Calculated properties

Within MGGAC, GaInS2 [R3m] is found to have a hole effective mass mh* harmonically averaged over directions of 0.481 mₑ.

Na₃AsS₃ (sodium thioarsenite) [P2₁3] (at 300 K) was studied in r2SCAN meta-GGA, where its percentage ratio of third-order to harmonic forces under classical thermal sampling equals 25, its 4ph percentage of the scattering rate of heat-carrying modes equals 13 and its tunnelling contribution as a percentage of thermal conductivity equals 38.

Within r2SCAN meta-GGA, CaPd₇Ge₂ [I4/mmm] is found to have a reflectance at 450 nm of 50 %, a reflectance at 550 nm of 58 %, a reflectance at 633 nm of 59 % and a reflectance at 650 nm of 59 %.

AgCuCdSiSe₄ [I-4] (+2.4% uniaxial strain along [110]) was studied in r2SCAN meta-GGA, where its volume per atom equals 24.1 Å³ per atom.

CaCrO₄ (calcium chromate) [Cmcm] was studied in r2SCAN meta-GGA, where its compression modulus equals 63 GPa. When CaCrO4 (I41/amd) is measured, the bulk modulus is 103.7 GPa (powder, energy-dispersive X-ray diffraction in a diamond anvil cell).

Within PET-OMat-S (machine-learned potential), Sc₅Co₄In [P4/mmm] is found to have a c44 of 48.48 GPa, a Poisson's ratio (Voigt–Reuss–Hill average) of 0.289, a longitudinal wave speed cL in a polycrystal of 5.173 km/s, a transverse acoustic velocity vT in polycrystalline form of 2.819 km/s and a Debye characteristic temperature from elastic data of 365.4 K.

Sr₄YZn₅ [P4/mmm] was studied in r2SCAN meta-GGA, where its C11 equals 55.2 GPa, its C12 equals 22.4 GPa, its C13 equals 21.8 GPa, its C33 equals 54.6 GPa, its C44 equals 23.9 GPa and its C66 equals 27.6 GPa.

CaLa₃Mn₄O₁₀ [Pc] was studied in r2SCAN+U, where its largest on-site spin moment (sphere-integrated) equals 4.01 μ_B, its average spin splitting in the highest 1 eV of occupied states equals 0.009 eV and its mean spin-splitting energy over the first 1 eV of the unoccupied bands equals 0.011 eV.

an InGaSb₂(100) [P-4m2] [zincblende (110)]/MoO₃(100) [Pnma] stack was studied in r2SCAN+rVV10, where its separation work equals 0.363 J/m², its minimum atom–atom distance between film and substrate equals 1.85 Å and its potential step due to the interface dipole equals -2.44 eV.

Within r2SCAN meta-GGA, CoPtGa₂ [P4/mmm] is found to have an unscreened plasma energy of the conduction electrons of 6.14 eV, a smallest principal Drude plasma energy ħω_p of 5.49 eV, a lowest bulk plasmon energy of 19.47 eV, a solar absorptivity of the opaque material of 43 %, a luminous transmittance T_lum for a 10 nm thin film of 33 % and a hyperbolic bandwidth of 0.00 eV.

Ba2PdAg [Fm-3m] was studied in r2SCAN meta-GGA, where its 5p orbital population per Ba atom (occupied states) equals 6.0, its centre of gravity of the occupied Ba 5p states with respect to the Fermi energy equals -14.25 eV, its 4d orbital population per Pd atom (occupied states) equals 9.7, its centre of gravity of the occupied Pd 4d states with respect to the Fermi energy equals -2.52 eV, its 4d orbital population per Ag atom (occupied states) equals 9.9 and its centre of gravity of the occupied Ag 4d states with respect to the Fermi energy equals -5.14 eV.

Within r2SCAN meta-GGA, InGeF₇ [P2₁] is found to have a crystal density of 4.84 g/cm³, an energy above the convex hull of competing phases of -37 meV/atom and a cohesive energy (E_coh) of 4.07 eV/atom.